Within GGA-PBE, Cu3Rh [Cmmm, orthorhombic] (+1.5% biaxial strain parallel to (001)) is found to have a N(E) within ~0.2 eV of E_F of 0.766 states/eV per atom, a mean Fermi velocity ⟨v_F⟩ of 3.694 10⁵ m/s and an elastic strain energy of 3.528 meV atom⁻¹. Within GGA-PBE, K2O4Os [I4/mmm, tetragonal] is found to have a volume of 14.8 A^3/atom. CeRhAs [I41md] was studied in r²SCAN, where its formation enthalpy equals -1.23 eV per atom. InRbSe6Sn2 [P63/mcm, hexagonal] was studied in r²SCAN+rVV10, where its magnetization M equals 0.00 μB/atom. GeYZn [P-62m, hexagonal] was studied in GGA-PBE, where its magnetization M equals 0.00 μB/atom. IrO3 [R-3c, rhombohedral] was studied in r²SCAN, where its ρ equals 9.38 g cm⁻³, its energy of cohesion equals 4.52 eV per atom and its density of states at the Fermi level equals 0.443 per eV per atom. Within r²SCAN, AsEuO4 [Cmcm, orthorhombic] is found to have a ρ of 5.44 g cm⁻³, a decomposition energy ΔE_d (compound minus competing phases) of 87 meV atom⁻¹ and an energy of cohesion of 4.95 eV per atom. Within r²SCAN, CNbW [P4/nmm, tetragonal] is found to have a volume of 13.1 A^3/atom. Within GW (G0W0 from PBE), antifluorite Rb2Te is found to have a theoretical band gap E_g of 3.40 eV. In the lab, Rb2Te (phase not stated) shows a band gap of 3.3 eV. A sheet of AuAlSe2 [Pmn21] (3 layers) was studied in HSE06@PBE, where its theoretical direct gap E_g,dir equals 1.114 eV. BaHf2O6Sr [Cmcm, orthorhombic] was studied in HSE, where its theoretical min. direct gap equals 5.44 eV. CaLa3O12V4 [Pm, monoclinic] was studied in r²SCAN, where its ρ equals 6.06 g cm⁻³, its decomposition energy ΔE_d (compound minus competing phases) equals 0 meV atom⁻¹, its energy of cohesion equals 6.56 eV per atom and its density of states at the Fermi level equals 0.21 per eV per atom. O6Pb2TcTi [Pm, monoclinic] was studied in r²SCAN, where its ρ equals 8.65 g cm⁻³ and its energy of cohesion equals 5.38 eV per atom. Within PW91, the (100) surface of Na4PdPtAs4 [C2/m] (13.6 Å film) (remark: doubtful: it includes the strain energy of another functional's geometry) is found to have a surface energy σ of 0.28 J/m2. Within r²SCAN, Li2PtSn [F-43m] is found to have a formation enthalpy of -0.69 eV per atom. Within HSE, Li2O4W [P21/c, monoclinic] is found to have a formation enthalpy of -2.27 eV per atom. Measurements on Li2O4W (hexagonal, R-3) find a formation enthalpy of -2.3745 eV/atom (298 K). Within r²SCANh, M'-O4TaY is found to have a volume of 12.2 A^3/atom. Experiment gives it a volume of 12.21 Å³/atom (diffraction). Within r²SCAN, Na3S4V [P-421c, tetragonal] is found to have a formation enthalpy of -1.23 eV per atom. CsCl-type MgY (uniaxial strain ε = +0.8% along [110]) was studied in r²SCAN, where its minimum optical phonon frequency ω_min at the Γ point (imaginary modes negative) equals 226.1 cm^-1, its electron-phonon coupling constant λ equals 0.393 and its mean free path l_e of conduction electrons at 300 K equals 4.061 nm. Within HSE, CuNd3S7Sn [P63, hexagonal] (remark: 4f levels left out) is found to have a theoretical band gap E_g of 2.75 eV. Within DD-r²SCANH, NaLi2AlF6 [I41/acd] is found to have an energy by which the lowest direct gap exceeds the band gap with the DD-r2SCANH functional of 0.00 eV. As2GeK2O6 [R-3m, rhombohedral] was studied in HSE, where its ε(0) equals 11.7. CoI4K2 [P21/m, monoclinic] was studied in r²SCAN, where its formation enthalpy equals -1.11 eV per atom. Within r²SCAN, Mo2P3V [P-62m, hexagonal] is found to have a magnetization M of 0.00 μB/atom.